* LiZrRhGe (F-43m): HSE06 volume per atom 14.9 Å³ per atom
* Ba2AgIn2 (C2/m): r2SCAN volume per atom 32.8 Å³ per atom
* Li3YSe3 (R-3): r2SCAN volume per atom 22.1 Å³ per atom
* AlAg (P-3m1), 2 + 2 superlattice: PBEsol volume per atom 16.3 Å³ per atom [lab value: AlAg (R-3m): volume = 17.18 Å³/atom (diffraction)]